NbO<sub>2</sub>F (space group Cc, No. 9)
functional: r²SCAN
bulk modulus: 23 GPa
lab value: NbO2F (alloy, Pm-3m): bulk modulus 24.8 GPa (synchrotron X-ray diffraction in a diamond anvil cell)

Li<sub>2</sub>ClBr (space group P-4m2, No. 115), at 0.5 GPa
functional: DD-r2SCANH
theoretical electronic band gap: 8.5 eV

Sc<sub>6</sub>CSe<sub>3</sub>S<sub>2</sub> (space group C2/m, No. 12)
functional: r²SCAN
per-atom electron population of the occupied S(3p) states: 4.8
normalized first moment of the occupied S 3p projected density of states about E<sub>F</sub>: -5.56 eV

K<sub>2</sub>BaPuBr<sub>8</sub> (space group P2/m, No. 10)
functional: r2SCAN+U
magnetic moment per atom: 0.3 μ_B/atom

Cr<sub>2</sub>CN (space group P-6m2, No. 187), 1 + 1 superlattice
functional: LDA
theoretical electronic band gap: 0.0 eV

RbMnUTe3 (space group P21/m)
functional: r2SCAN+rVV10
principal EFG component V<sub>zz</sub> at the Rb site: -1.42 ×10²¹ V/m²
EFG asymmetry (Rb): 0.42
magnitude of e²qQ/h at the Rb site: 4.58 MHz
highest-frequency Rb NQR line: 2.36 MHz
principal EFG component V<sub>zz</sub> at the Mn site: -1.83 ×10²¹ V/m²
EFG asymmetry (Mn): 0.49

BeBrCl (space group Ima2)
functional: r2SCAN+rVV10
electron density-of-states effective mass: 0.57 m_e
electron effective density of states (Nc) at 300 K: 1.1e+19 cm⁻³
spacing of the two lowest CBs: 0.16 eV
effective mass of a hole (m*<sub>h</sub>): 6.2 m_e
m*<sub>DOS</sub>,h: 7.8 m_e
hole effective density of states (Nv) at 300 K: 5.4e+20 cm⁻³

ScAg<sub>2</sub>Zn (space group I-4m2, No. 119)
functional: r²SCAN
unscreened intraband plasma energy: 5.23 eV
lowest unscreened intraband plasma energy over electric-field directions: 4.14 eV
first (lowest) plasmon energy: 11.36 eV
−ε<sub>1</sub>/ε<sub>2</sub> at 633 nm: 0.45
solar energy absorption of an opaque layer: 38 %
luminous transmittance T<sub>lum</sub> for a 10 nm thin film: 40 %

CaCN<sub>2</sub> (space group R-3m, No. 166)
functional: the study of doping limits (r2SCAN, against HSE06's band edges)
upper limit of the Fermi level under n-type doping, measured down from the CBM: -0.01 eV
Fermi-level limit for hole doping, measured upward from the top of the valence band: 0.97 eV
higher of the two doping limits, each measured into the gap from its band edge: 0.97 eV

C<sub>13</sub>H<sub>18</sub>N<sub>2</sub>O<sub>4</sub>S (space group P-1, No. 2)
functional: r2SCAN+rVV10
m<sub>e</sub>* at 4° from c: 10 m_e
m<sub>e</sub>* (10° from [100]): 34 m_e

Rb<sub>2</sub>PdCl<sub>4</sub>F<sub>2</sub> (space group C2/m, No. 12), Pd-site Ni, 1 in 4
functional: RS-DDH
theoretical largest energy gap near the Fermi level: 3.273 eV
theoretical electronic gap between occupied and empty levels: 3.273 eV

EuHf(BO<sub>3</sub>)<sub>2</sub> (space group R-3, No. 148)
functional: r²SCAN
volume: 12 Å^3/atom